Crystal; Space group; lab value; Method; Remark; Result
D019 MoCo₃; -; -; r²SCAN; -; "largest atom-resolved magnetic moment 1.27 Bohr magnetons; saturation magnetization 0.00 T; magnitude of the spin polarization at the Fermi level 0.0 %; ferromagnetic stabilization energy relative to the lowest competing magnetic order -39 meV per magnetic atom"
NiS₂; R3̄m, #166; NiS2 (Pa-3): ordered moment = 1.17 μB (for Ni, 4.2 K, neutron powder diffraction); r²SCAN; -; "largest atom-resolved magnetic moment 1.21 Bohr magnetons; saturation magnetization 0.00 T; magnitude of the spin polarization at the Fermi level 0.0 %; ferromagnetic stabilization energy relative to the lowest competing magnetic order -176.6 meV per magnetic atom"
LuMnNi4; F-43m; -; r²SCAN; -; "largest atom-resolved magnetic moment 4.08 Bohr magnetons; saturation magnetization 0.83 T; magnitude of the spin polarization at the Fermi level 70 %; ferromagnetic stabilization energy relative to the lowest competing magnetic order 92 meV per magnetic atom"
CoO₂; Pbcn, #60; -; r²SCAN+rVV10; -; "largest atom-resolved magnetic moment 0.45 Bohr magnetons; saturation magnetization 0.47 T; magnitude of the spin polarization at the Fermi level 100 %; ferromagnetic stabilization energy relative to the lowest competing magnetic order 45 meV per magnetic atom"
Ag₃Hf₂F₁₄; C2/m, #12; -; PBE; -; "largest atom-resolved magnetic moment 0.55 Bohr magnetons; saturation magnetization 0.00 T; ferromagnetic stabilization energy relative to the lowest competing magnetic order -16 meV per magnetic atom"
K₂CuXeO₆; C2/m, #12; -; r²SCAN; -; "largest atom-resolved magnetic moment 0.62 Bohr magnetons; saturation magnetization 0.00 T; ferromagnetic stabilization energy relative to the lowest competing magnetic order -27 meV per magnetic atom"
Ba₃N₂(CN₂)₂; C2/m, #12; -; r²SCANh; -; "largest atom-resolved magnetic moment 0.33 Bohr magnetons; saturation magnetization 0.00 T; ferromagnetic stabilization energy relative to the lowest competing magnetic order -27 meV per magnetic atom"
K2FeIO6; P-3m1; -; r²SCAN; -; "largest atom-resolved magnetic moment 3.87 Bohr magnetons; saturation magnetization 0.00 T; ferromagnetic stabilization energy relative to the lowest competing magnetic order -82 meV per magnetic atom"
Ag2Br3; P-1; -; HSEsol; -; "largest atom-resolved magnetic moment 0.07 Bohr magnetons; saturation magnetization 0.01 T"
cubic CoO; Fm3̄m, #225; ordered moment = 3.8 μB (for Co, bulk); HSE06+D3; -; "largest atom-resolved magnetic moment 2.65 Bohr magnetons; saturation magnetization 1.81 T"
GdMg8Rh; P4/m; -; r²SCAN; -; "largest atom-resolved magnetic moment 7.58 Bohr magnetons; saturation magnetization 0.44 T; magnitude of the spin polarization at the Fermi level 17 %; ferromagnetic stabilization energy relative to the lowest competing magnetic order 15 meV per magnetic atom"
PaAu2Ge2; C2/m; -; r²SCAN; the magnetic order is undecided; "largest atom-resolved magnetic moment 1.00 Bohr magnetons; saturation magnetization 0.13 T; magnitude of the spin polarization at the Fermi level 46 %; ferromagnetic stabilization energy relative to the lowest competing magnetic order 4 meV per magnetic atom"
MgNi11; P-3m1; -; r²SCAN; -; "largest atom-resolved magnetic moment 0.81 Bohr magnetons; saturation magnetization 0.64 T; magnitude of the spin polarization at the Fermi level 64 %; ferromagnetic stabilization energy relative to the lowest competing magnetic order 32 meV per magnetic atom"
Nd₃Co₁₁B₄; P6/mmm, #191; ordered moment = 1.7 μB (for Nd, 2 K, 2e site, neutron diffraction), saturation moment per atom = 0.744 μB; r²SCAN; 4f moments left out; "largest atom-resolved magnetic moment 1.97 Bohr magnetons; saturation magnetization 0.52 T; magnitude of the spin polarization at the Fermi level 62 %; ferromagnetic stabilization energy relative to the lowest competing magnetic order 5 meV per magnetic atom"
Mn₂IrPt; I4/mmm, #139; -; r²SCAN; -; "largest atom-resolved magnetic moment 3.78 Bohr magnetons; saturation magnetization 0.00 T; magnitude of the spin polarization at the Fermi level 0.0 %; ferromagnetic stabilization energy relative to the lowest competing magnetic order -119 meV per magnetic atom"
Ba3SnN; P4/mmm; -; r²SCAN; the magnetic order is undecided; "largest atom-resolved magnetic moment 0.33 Bohr magnetons; saturation magnetization 0.06 T; magnitude of the spin polarization at the Fermi level 62 %; ferromagnetic stabilization energy relative to the lowest competing magnetic order 0.2 meV per magnetic atom"
GdTe₂; P4/nmm, #129; -; r²SCAN; -; "largest atom-resolved magnetic moment 7.03 Bohr magnetons; magnitude of the spin polarization at the Fermi level 5 %"
MgNi3O6; R3; -; r²SCAN; -; "largest atom-resolved magnetic moment 1.45 Bohr magnetons; saturation magnetization 0.26 T; ferromagnetic stabilization energy relative to the lowest competing magnetic order 2.9 meV per magnetic atom"
TiBe₂Zn; R3̄m, #166; -; PBEsol; -; "largest atom-resolved magnetic moment 0.57 Bohr magnetons; saturation magnetization 0.15 T; magnitude of the spin polarization at the Fermi level 29 %; ferromagnetic stabilization energy relative to the lowest competing magnetic order 5 meV per magnetic atom"
CrNbOF₅; P1, #1; -; r²SCAN+rVV10; -; "largest atom-resolved magnetic moment 2.45 Bohr magnetons; saturation magnetization 0.46 T; ferromagnetic stabilization energy relative to the lowest competing magnetic order 9 meV per magnetic atom"
Mn2Ni4GaGe; P4/mmm; -; r²SCAN; -; "largest atom-resolved magnetic moment 3.67 Bohr magnetons; saturation magnetization 1.12 T; magnitude of the spin polarization at the Fermi level 24 %; ferromagnetic stabilization energy relative to the lowest competing magnetic order 96 meV per magnetic atom"
NbTcO₄; I4₁md, #109; -; r²SCAN; -; "largest atom-resolved magnetic moment 1.02 Bohr magnetons; saturation magnetization 0.00 T"
FeCl₃; Imm2, #44; FeCl3 (R-3): ordered moment = 4.3 μB (for Fe, 4.2 K); r²SCAN+U+rVV10; -; "largest atom-resolved magnetic moment 3.82 Bohr magnetons; saturation magnetization 0.00 T; ferromagnetic stabilization energy relative to the lowest competing magnetic order -45 meV per magnetic atom"
Mn2SbBr; P-3m1; -; r²SCAN+U+rVV10; -; "largest atom-resolved magnetic moment 4.56 Bohr magnetons; saturation magnetization 0.00 T; ferromagnetic stabilization energy relative to the lowest competing magnetic order -118.9 meV per magnetic atom"
BaV₂Cl₆; P3̄1m, #162; -; r²SCAN+U; the magnetic order is undecided; "largest atom-resolved magnetic moment 2.52 Bohr magnetons; saturation magnetization 0.28 T; ferromagnetic stabilization energy relative to the lowest competing magnetic order -0.1 meV per magnetic atom"
MgMnO₂; R3̄m, #166; -; PBE; -; "largest atom-resolved magnetic moment 4.05 Bohr magnetons; saturation magnetization 0.00 T; ferromagnetic stabilization energy relative to the lowest competing magnetic order -110 meV per magnetic atom"
Mn₂CrF₆; C2/m, #12; -; r²SCAN+U; -; "largest atom-resolved magnetic moment 4.22 Bohr magnetons; saturation magnetization 0.61 T; ferromagnetic stabilization energy relative to the lowest competing magnetic order -7.6 meV per magnetic atom"
RbMn₃CrO₈; R3̄m, #166; -; r²SCAN+rVV10; -; "largest atom-resolved magnetic moment 2.56 Bohr magnetons; saturation magnetization 0.00 T; ferromagnetic stabilization energy relative to the lowest competing magnetic order -5 meV per magnetic atom"
FeAl3O6; R3; -; r²SCAN+U; -; "largest atom-resolved magnetic moment 3.94 Bohr magnetons; saturation magnetization 0.00 T; ferromagnetic stabilization energy relative to the lowest competing magnetic order -84.3 meV per magnetic atom"
Li₅Al₃Mo₂O₁₀; Pc, #7; -; r²SCAN+U; the magnetic order is undecided; "largest atom-resolved magnetic moment 1.69 Bohr magnetons; saturation magnetization 0.00 T"
BaNi₂PtO₆; P312, #149; -; PBE+U; the magnetic order is undecided; "largest atom-resolved magnetic moment 1.63 Bohr magnetons; saturation magnetization 0.16 T; magnitude of the spin polarization at the Fermi level 100 %; ferromagnetic stabilization energy relative to the lowest competing magnetic order 2 meV per magnetic atom"
HfCrSi; Pnma, #62; -; r²SCAN; -; "largest atom-resolved magnetic moment 2.52 Bohr magnetons; saturation magnetization 0.00 T; magnitude of the spin polarization at the Fermi level 0.0 %; ferromagnetic stabilization energy relative to the lowest competing magnetic order -220 meV per magnetic atom"